Calculated properties

1. triclinic Fe₇O₂F₁₄ (space group P1̄): r²SCAN+U formation energy relative to the convex hull 76 meV per atom, crystal density 3.93 g/cc
2. SiO₂ (100) (I4̄2d)/Lu₂Ti₂O₇ (110) interface, coincidence cell 2: r²SCAN+rVV10 minimum interfacial distance 1.59 Å
3. tetragonal InMg₂La₃ (space group P4/mmm): r²SCAN net spin moment 0.03 μB per atom
4. RbHoO2 (space group R-3m), at 600 K: r²SCAN a-axis κph within one 100 nm crystallite 3.9 W/mK, κL along b in a single 100 nm grain 3.9 W/mK, intragranular κ_lat along the c axis (grain size 100 nm) 1.8 W/mK
5. trigonal IrRuF₆ (space group P312): r²SCAN shear modulus 39.4 GPa, E 106 GPa, Poisson's ratio ν 0.34, crystal density 7.15 g/cc, K 113 GPa, universal anisotropic index 1.2
6. Ba3Ge2B6O16 (space group P-1): r²SCAN mean atomic volume 11.9 Å^3/atom [experiment: volume 11.74 Å³/atom (293 K, diffraction)]
7. InTeSe (space group P21/c): r²SCAN+rVV10 and r²SCAN valence-band Fröhlich constant 0.813, polaron binding energy for holes 12 meV, average LO phonon energy 14 meV
8. aluminogermanate sodalite Al₃Li₄Ge₃O₁₂Cl: r²SCAN highest phonon frequency ω_max 912 cm-1, arithmetic mean of the phonon frequencies 427 cm-1, ΘD from the first moment of the phonon DOS 819 K, largest phonon band gap 64 cm-1, zero-point energy (ZPE) 79.4 meV per atom, cv at 298 K 0.723 J/(g K)
9. trigonal UNaRbBr₆ (space group P3̄1c): r²SCAN+U net spin moment 0.22 μB per atom
10. rhombohedral IrAl₆O₁₂ (space group R3̄), temperature: 300: HSE (remark: without scattering by spins) phonon thermal conductivity in the direction of highest conductivity at 300 K from HSE06 Boltzmann transport calculations 10.06 W/mK, isotropic average of κl at 300 K in the absence of isotopic disorder (HSE06 Boltzmann transport calculation) 9.35 W/mK, κ_lat (a axis, 300 K, HSE06 BTE) 8.98 W/mK, b-axis lattice thermal conductivity at 300 K (HSE06, phonon BTE) 8.98 W/mK, lattice thermal cond. κ_latt ∥ c (T = 300 K, HSE06, Boltzmann eq.) 10.06 W/mK
11. tetragonal ordered Zr₄NiAl₀.₅Ga₀.₅ (space group P422): N12 mean atomic volume 19.2 Å^3/atom
12. monoclinic C₁₀H₁₅NO (space group P2₁): r²SCAN+rVV10 EFG Vzz (O) 15.6 ×10²¹ V/m², oxygen electric field gradient (EFG) asymmetry parameter 0.93, O quadrupolar coupling constant CQ (absolute value) 9.68 MHz, highest zero-field quadrupole resonance frequency of the O nuclei 2.59 MHz, EFG Vzz (N) -9.78 ×10²¹ V/m², nitrogen electric field gradient (EFG) asymmetry parameter 0.03
13. PdSBr3 (space group C2/c): r²SCAN+rVV10 dNN(S–S) 1.90 Å, NN Pd–S separation 2.40 Å, NN Pd–Br separation 2.42 Å
14. rock-salt EuSe (space group Fm-3m): DFT-LDA m_spin(Eu) 6.69 μ_B [experiment: ordered moment 6.96 μB (NaCl type, for Eu, extrapolated to 0 K)]
15. monoclinic AlFeO₃ (space group C2/m): r²SCAN+U crystal density 4.18 g/cc
16. monoclinic Al₂Si₂O₇ (space group C2/c): HSE net spin moment 0.00 μB per atom
17. tetragonal SnRh₆Nb (space group P4/mmm): r²SCAN reflectance at a wavelength of 450 nm 67 %, reflectance at a wavelength of 550 nm 66 %, reflectance at a wavelength of 633 nm 62 %, reflectance at a wavelength of 650 nm 62 %
18. Ir2PdZn8 (space group Immm): r²SCAN N_5d(EF) of Ir in states/(eV·Ir atom) 0.44, N_4d(EF) of Pd in states/(eV·Pd atom) 0.15, N_3d(EF) of Zn in states/(eV·Zn atom) 0.008
19. SnGeSi4 (space group P3m1): PET-OMat-S (machine-learned potential) lowest optical phonon frequency at Γ (imaginary shown as negative) 58.40 cm-1, Tr(κL)/3 at 300 K 37.75 W/mK, in-plane (⊥ c) lattice thermal conductivity at 300 K 43.98 W/mK, phonon thermal conductivity along the c-axis at 300 K 25.30 W/mK, κl,avg (300 K, no isotope scattering) 43.45 W/mK
20. tetragonal Ni₅Ir₄ (space group I4/mmm): HSE03 calculated band gap Eg 0.00 eV
21. tetragonal ordered Mg₀.₂Hg₀.₈Se (space group I4̄m2): r²SCAN+rVV10 average Bader charge of Mg 1.65 e, average Bader charge of Hg 0.43 e, average Bader charge of Se -0.67 e
22. tetragonal AgCu₂Y₂ (space group P4/mbm): r²SCAN N(EF) 0.85 per eV per atom
23. cubic TaK₂SbO₆ (space group Fm3̄m), temperature: 300: HSE phonon thermal conductivity in the direction of highest conductivity at 300 K from HSE06 Boltzmann transport calculations 18.68 W/mK, isotropic average of κl at 300 K in the absence of isotopic disorder (HSE06 Boltzmann transport calculation) 18.87 W/mK, 4ph share of the total scattering rate of heat-carrying phonons at 300 K (HSE06 phonon BTE) 8.0 %, phonon mean free path at 50% cumulative lattice thermal conductivity at 300 K (BTE, HSE06) 40.0 nm, κ_lat (a axis, 300 K, HSE06 BTE) 18.68 W/mK, b-axis lattice thermal conductivity at 300 K (HSE06, phonon BTE) 18.68 W/mK
24. tetragonal Ni₂MnV (space group I4/mmm): r²SCAN elastic constant C11 212 GPa, elastic constant C12 139 GPa, elastic constant C13 139 GPa, elastic constant C33 293 GPa, elastic constant C44 141 GPa, elastic constant C66 133 GPa